- monoclinic NaIn(AsO4)F (#15): HSE06 calculated band gap 4.70 eV
- halite (NaCl): r²SCAN+D3 energy of formation -2.17 eV/atom; vs measured: formation enthalpy = -411 kJ/mol, or -2.13 eV/atom (298 K, thermochemical table)
- monoclinic La8CuSi2 (#12): r2SCAN bulk modulus 37 GPa
- SnBr2 (Pnma): r²SCAN+rVV10 density 4.93 g/cm³, energy above competing phases -218 meV/atom, cohesive energy 2.95 eV/atom; vs measured: density = 4.923 g/cm³, cohesive energy = 2.71 eV per atom (heats of formation)